Calculated properties

Calculations on Cs2PS5 (P-1) with r2SCAN+rVV10 yield an average volume per atom of 30.6 Å^3/atom.

Calculations on KNaTeO3·3H2O (P31c) with DFT-r2SCAN yield an average volume per atom of 10.9 Å^3/atom. Experiment gives it a volume of 11.12 Å³/atom (diffraction).

With DFT-r2SCAN, we obtain for In3LiCs2F12 (R-3m) an average volume per atom of 17.7 Å^3/atom.

Calculations on titanium ditelluride (TiTe2) (R-3m) with r2SCAN+rVV10 yield an average volume per atom of 30.4 Å^3/atom. Experimentally, TiTe2 (P-3m1) has a volume of 26.76 Å³/atom (diffraction).

Calculations on RbInBr3 (P-3) with r2SCAN+rVV10 yield an average volume per atom of 35.5 Å^3/atom.

With DFT-r2SCAN, we obtain for scandium dioxide (ScO2) (C2/m) an average volume per atom of 10.5 Å^3/atom.

With DFT-r2SCAN, we obtain for In3Nb2Ti4C3 (C2/c) an average volume per atom of 15.3 Å^3/atom.

Calculations on AlPdTiLi (F-43m) with DFT-PBEsol yield an average volume per atom of 14.1 Å^3/atom.

Calculations on Ag5MgLa6 (Immm) with DFT-r2SCAN yield an average volume per atom of 28.2 Å^3/atom.

Calculations on Ir6CrV (P4/mmm) with DFT-r2SCAN yield an average volume per atom of 13.9 Å^3/atom.

Calculations on Rh2Zn (Fd-3m) with DFT-HSE06 yield an average volume per atom of 15.0 Å^3/atom.

With MACE-MPA-0 (machine-learned potential), we obtain for GaRuPdHf (F-43m) an average volume per atom of 15.8 Å^3/atom.